Ni2FeTaO6 (space group R3); r2SCAN+U shifted to the HSE06 gap; ordinary refractive index at 589 nm: 2.30; refractive index nc at 589 nm: 2.24
Na7Sr8Mn8SnH48 (space group Cm); r2SCAN meta-GGA (remark: the magnetic order is undecided); largest atom-resolved magnetic moment: 1.70 μB; μ_0M_s: 0.10 T; energy gain of the FM state over the most stable alternative spin configuration: -9 meV per magnetic atom
P2_1 HfZrO4 (001) [ferroelectric hafnia (100)]/Pnma LaBO3 (101) junction; r2SCAN+rVV10; ideal work of separation: 1.47 J/m²; shortest interatomic distance across the interface: 1.55 Å; interface dipole: 1.57 eV
La2Fe2CoPtB4 (space group C222), +1.5% uniaxial strain parallel to [001]; r2SCAN meta-GGA; unit-cell edge length a: 5.241 Å; unit-cell edge length b: 10.17 Å; lattice constant c: 5.334 Å; D_calc: 8.026 g/cm^3; ⟨dNN⟩: 2.209 Å; shortest B–neighbor distance in the first coordination shell: 1.942 Å
CdSnF6 (space group R-3), self-trapped electron polaron; r2SCAN meta-GGA; polaron self-trapping energy: 0.05 eV; Ec − Et: 1.59 eV; lattice deformation energy: 1.54 eV
vacancy-ordered double perovskite Cs2PtCl6(110) slab, terminated by 2 Cl, with Cs2PtCl2 beneath, from the bulk band edges; HSE06 hybrid DFT; surface IP: 8.06 eV
B-Ta2O5 (space group C2/c), Au_i defect; r2SCAN with HSE06 band edges (remark: further charges may be stable); (+4/+3) CTL above the VBM: 1.25 eV; (+4/+3) CTL below the CBM: 3.44 eV; (+3/+1) CTL above the VBM: 1.75 eV; (+3/+1) CTL below the CBM: 2.94 eV
SnO2 (space group P3_221); r2SCAN meta-GGA; frequency of the highest optical mode at Γ in the computed cell: 795.5 cm⁻¹
HfSn2SiO8 (space group Pmmn); HSE06 hybrid DFT; ΔHf: -2.40 eV atom⁻¹
Sc2NiAs2 (space group P6_3/mmc); r2SCAN meta-GGA; interband ε2 averaged over 800–2500 nm: 22
MgHf2In3 (space group P4/mmm), Hg_In defect (next to 4 Hf, 4 In and 4 Mg), with 8.33% mercury; r2SCAN meta-GGA; average DOS within approximately ±0.4 eV of the Fermi level: 0.458 states/eV per atom
Rh3InPbS2 (space group R-3m), conduction electrons; r2SCAN+SOC (remark: The undoped crystal's own electrons and holes change the coefficient by 10 μV/K or more up to 10²¹ per cm³ at 300 K, up to 10²¹ at 600 K and up to 10²¹ at 900 K, and the second set's often at heavier doping and lower temperature too. Those values hang on the overlap, and on giving electrons and holes the same relaxation time. r2SCAN can close a real gap. HSE06 gives these bands no gap); Seebeck coefficient at 600 K and a carrier concentration of 1e+18 cm⁻³: -12 μV/K; Seebeck coefficient at 600 K and a carrier concentration of 1e+19 cm⁻³: -12 μV/K; Seebeck coefficient at 600 K and a carrier concentration of 1e+20 cm⁻³: -14 μV/K; Seebeck coefficient at 600 K and a carrier concentration of 1e+21 cm⁻³: -25 μV/K
Pb4(CO3)Cl6·H2O (space group P21/m); r2SCAN+rVV10; C 2p orbital occupancy per atom: 1.4; C 2p-band center vs. VBM (occupied states): -5.95 eV; O 2p orbital occupancy per atom: 4.8; O 2p-band center vs. VBM (occupied states): -3.62 eV; Cl 3p orbital occupancy per atom: 5.5; Cl 3p-band center vs. VBM (occupied states): -1.61 eV
YNbGe (space group P4/nmm); r2SCAN meta-GGA; largest atom-resolved magnetic moment: 0.22 μB; μ_0M_s: 0.13 T; Fermi-level spin polarization magnitude: 43 %; energy gain of the FM state over the most stable alternative spin configuration: 7 meV per magnetic atom
AgMnIn4S8 (space group R3m), at 300 K; r2SCAN meta-GGA; cubic anharmonic force as a percentage of the harmonic force at classical thermal displacements: 21; four-phonon percentage of the total scattering rate of heat-carrying phonons: 11; off-diagonal contribution to lattice thermal conductivity in percent: 11
zinc-blende InP; r2SCAN meta-GGA; volume: 25.7 A^3/atom [lab value: volume 25.03 Å³/atom (diffraction)]
PdAuSn(110) slab (space group I4mm), 10.0 Å slab; PBEsol+DMFT; calculated band gap: 0.00 eV
Dy2O3 (space group Ia-3), Cr_i defect; r2SCAN with HSE06 band edges (remark: further charges may be stable); unpaired electron number in the q = +4 state: 2; unpaired electron number in the q = +3 state: 3; unpaired electron number in the q = +2 state: 4; unpaired electron number in the q = +1 state: 1
orthorhombic SiSe2 (space group Ibam), Re substituting for Si, 1 in 16; rVV10; calculated electronic gap between occupied and empty levels: 0.154 eV
Rh2FeGe (space group I4/mmm); r2SCAN meta-GGA; magnetic moment: 1.03 μB/atom [lab value: Rh2FeGe (L21 type, tetragonally distorted, I4/mmm): saturation moment per atom 0.547 μB (77 K, in 3 kOe field, may be unsaturated)]
V4Mo (space group R-3m), at 4 GPa; PET-OMAD-S (machine-learned potential); volume: 13.1 A^3/atom
Al11S16 (space group P-4m2); r2SCAN meta-GGA; 400–700 nm absorption cross section per volume of a sphere in water in the small-particle limit: 0.84 μm²/μm³; 700–1350 nm absorption cross section per volume of a sphere in water in the small-particle limit: 4.3 μm²/μm³
BaSr2As2 (space group P-3m1), Ba_i defect, in the growth limit that most favours this defect; r2SCAN+rVV10 with HSE06 band edges (remark: further charges may be stable); formation energy E_f of the defect with charge +2 for a Fermi level at the top of the valence band: -1.15 eV; formation energy E_f of the defect with charge +1 for a Fermi level at the top of the valence band: 0.69 eV; formation energy E_f of the defect with charge 0 for a Fermi level at the top of the valence band: 2.67 eV
La2IrSi2 (space group C2/m); r2SCAN meta-GGA; K0: 83 GPa